formula; symmetry; case; method; remark; result; lab value
monoclinic tin oxide (Sn3O4); #14; p-type carriers; HSE06 with spin–orbit coupling; -; "Seebeck coefficient α for a doping density of 1e+18/cm³ at 600 K 731 uV/K; Seebeck coefficient α for a doping density of 1e+19/cm³ at 600 K 532 uV/K; Seebeck coefficient α for a doping density of 1e+20/cm³ at 600 K 334 uV/K; Seebeck coefficient α for a doping density of 1e+21/cm³ at 600 K 140 uV/K"; -
CsCuRu2O8; R-3; -; r2SCAN+U; -; "Cu quadrupolar coupling magnitude 2.59 MHz; highest-frequency Cu NQR line 1.29 MHz; electric field gradient V_zz at Ru 5.16 ×10²¹ V/m²; EFG asymmetry (Ru) 0.00; Ru quadrupolar coupling magnitude 57.4 MHz; highest-frequency Ru NQR line 17.2 MHz"; -
trigonal zinc rhenium oxide (ZnRe2O8); #164; -; r2SCAN+rVV10; -; "m_e* in the ab plane 4.3 mₑ; c-axis electron effective mass 4.0 mₑ"; -
double perovskite La2CoTiO6; -; -; r2SCAN+U; -; "avg. on-site spring constant k of La 177 N/m; avg. on-site spring constant k of Co 177 N/m; avg. on-site spring constant k of Ti 333 N/m; avg. on-site spring constant k of O 161 N/m"; -
orthorhombic N; #20; at 2 GPa; r2SCAN+D3(BJ); -; calculated smallest valence-to-conduction band gap at the same k-point 7.516 eV; N2 (Pa-3): optical gap = 8.5 eV (film, 6 K, VUV absorption)
h-BN; P63/mmc; B on N's site next to Mg on B's site; HSE06; -; "E_bind (Fermi level in the middle of the gap, positive if bound) 2.42 eV; E_bind (neutral pair from neutral constituents, positive if bound) 3.34 eV"; -
rhombohedral HfInBi2 intermetallic; #166; -; r2SCAN+rVV10; -; atomic volume 28.2 Å^3/atom; -
cubic chromium silicide (CrSi); #198; -; rev-vdW-DF2; -; atomic volume 12.0 Å^3/atom; volume = 12.33 Å³/atom (diffraction)
tetragonal Zn2ScPN4; #82; -; PBEsol; -; "harmonic mean of the directional hole effective masses 1.381 mₑ; VRH shear modulus G 70.54 GPa; E_VRH 186.6 GPa; stiffness matrix element C11 228.7 GPa; stiffness matrix element C12 137.9 GPa"; -
NiAl (110) coating on V-terminated V2AlC (0001) (211 MAX type); -; -; r2SCAN+rVV10; -; "ideal work of separation (W_sep) 4.44 J m⁻²; interfacial work of adhesion (bounded above by 2γ of the metal) 4.00 J m⁻²; θ_c 0 °; interface spacing 2.14 angstrom"; -
orthorhombic thulium copper germanide (Tm3Cu4Ge4); #71; -; r2SCAN; -; atomic volume 16.9 Å^3/atom; volume = 17.05 Å³/atom (diffraction)
monoclinic Sc2OSe2; #12; -; r2SCAN; -; "second-order elastic constant C44 29.4 GPa; second-order elastic constant C55 29.9 GPa; second-order elastic constant C66 37.9 GPa; second-order elastic constant C15 1.2 GPa; second-order elastic constant C25 -6.5 GPa; second-order elastic constant C35 9.9 GPa"; -
cubic titanium gold hydride (Ti3AuH3); #223; -; r2SCAN; -; "Ti 3d partial density of states at the Fermi level per eV per Ti atom 0.71; Au 5d partial density of states at the Fermi level per eV per Au atom 0.11; H 1s partial density of states at the Fermi level per eV per H atom 0.005"; -
CaAsP; Cc; -; r2SCAN shifted to the HSE06 gap; -; "static refractive index n(0) 3.37; ε_inf 11.4; n(589 nm) 3.85; long-wavelength birefringence 0.581; Δn at 589 nm 0.451; threshold energy for direct absorption of 1 per micrometer 1.27 eV"; -
triclinic ScPS4; #2; -; HSE06; -; "ε_inf 5.16; n 2.27; Δn 0.411; sub-gap reflectivity R 0.151; electronic polarizability 18.3 Å³ per formula unit"; -
Na3Ba2PaTe6; C2/m; -; r2SCAN+rVV10; -; "formation energy relative to the convex hull 21 meV atom⁻¹; atomization energy per atom 3.91 eV atom⁻¹; ρ 5.18 g/cm^3; formation enthalpy with spin-orbit coupling -1.435 eV atom⁻¹"; -
monoclinic NaScSTe; #9; -; PBEsol; doubtful: it relaxed to a cell whose proportions differ from the given one's by over 8%; static relative permittivity 13.8; -
Pnma TiSi (110) grown on Fm-3m Au (110), coincidence cell 2; -; -; r2SCAN+rVV10; -; "separation work 2.85 J m⁻²; shortest film–substrate distance 2.36 angstrom; interfacial contact potential -0.959 eV"; -
monoclinic tantalum oxide (Ta2O5); #12; -; r2SCAN; -; "G 26.1 GPa; Young's modulus of elasticity 69.4 GPa; Poisson's ratio ν 0.33; ρ 5.98 g/cm^3; bulk modulus (K) 17.7 GPa; universal anisotropy index A^U 15"; "Ta2O5 (amorphous): Young's modulus = 140 GPa (500 nm thick deposited film, nanoindentation); Ta2O5 (phase not stated): shear modulus = 58 GPa (effective C44 of textured sputtered film, surface acoustic waves), Poisson's ratio = 0.29 (film); Ta2O5 (rhombic): density = 8.2 g/cm³"
monoclinic MgCdSi2Sb2P2; #5; -; PBEsol; doubtful; static relative permittivity 15.4; -
ZnNiF4; C2/c; -; r2SCAN+U shifted to the HSE06 gap; -; "threshold energy for direct absorption of 1 per micrometer 6.19 eV; calculated absorption onset relative to the band gap 0.38 eV; threshold energy for direct absorption of 10 per micrometer 6.60 eV; direct absorption coefficient at 589 nm 0.00 per μm; limiting efficiency of a 0.5-micrometre-thick solar cell based on the direct absorption spectrum 0.0 %"; -
rhombohedral barium titanium oxide (BaTiO3); #148; -; HSE06+BSE; -; "ground-state direct-exciton binding energy 0.993 eV; energy of the first bright exciton 4.354 eV; index of refraction at 589 nm (excitons included) 2.227"; BaTiO3 (phase not stated): refractive index = 2.4 (single crystal, at 589 nm, described as isotropic)
orthorhombic rubidium thorium fluoride (Rb5ThF9); #36; -; r2SCAN; -; "calculated minimum direct energy gap 6.61 eV; calculated band gap including spin-orbit coupling 6.60 eV"; -
orthorhombic TiGeO4; #65; -; DD-r2SCANH with spin-orbit coupling; -; calculated bandgap energy 3.39 eV; -
tetragonal SrRuAsF; #129; -; r2SCAN; -; "average Sr Bader charge 1.60 e; average Ru Bader charge -0.22 e; average As Bader charge -0.51 e; average F Bader charge -0.87 e"; -
LiGeNbO5; Pnma; electrons; r2SCAN with spin–orbit coupling; -; "Seebeck coefficient α for a doping density of 1e+18/cm³ at 600 K -777 uV/K; Seebeck coefficient α for a doping density of 1e+19/cm³ at 600 K -578 uV/K; Seebeck coefficient α for a doping density of 1e+20/cm³ at 600 K -381 uV/K; Seebeck coefficient α for a doping density of 1e+21/cm³ at 600 K -191 uV/K"; -
LaAu9In2; R-3m; -; r2SCAN; -; "reflectance at a wavelength of 450 nm 58 %; reflectance at a wavelength of 550 nm 57 %; reflectance at a wavelength of 633 nm 62 %; reflectance at a wavelength of 650 nm 64 %"; -
CaAl2O4-II; -; -; r2SCAN; -; "rms displacement of Ca along the a axis at 298 K 0.092 angstrom; b-axis RMS displacement of Ca at 298 K 0.095 angstrom; root mean square atomic displacement (Ca, ∥ c, 298 K) 0.093 angstrom; rms displacement of Al along the a axis at 298 K 0.076 angstrom; b-axis RMS displacement of Al at 298 K 0.069 angstrom; root mean square atomic displacement (Al, ∥ c, 298 K) 0.068 angstrom"; -
tetragonal lithium magnesium arsenide (LiMgAs); #129; -; r2SCAN+rVV10; -; formation enthalpy -0.86 eV atom⁻¹; -
orthorhombic BeGeN2(110); #33; terminated by GeN over GeN and BeN, from the bulk band edges; r2SCAN; -; surface ionization potential 6.52 eV; -
monoclinic La4AlSiNO8; #14; -; PBEsol; -; "ρ 5.417 g/cm^3; mean NN distance 1.969 angstrom; length of lattice vector a 8.033 angstrom; b-axis length 10.89 angstrom; unit cell dimension c 11.26 angstrom; conventional unit cell angle β 110.4 °"; -
Ca3Ag7Al2; R-3m; -; r2SCAN; -; electronic density of states at the Fermi level N(E_F) 0.40 per eV per atom; -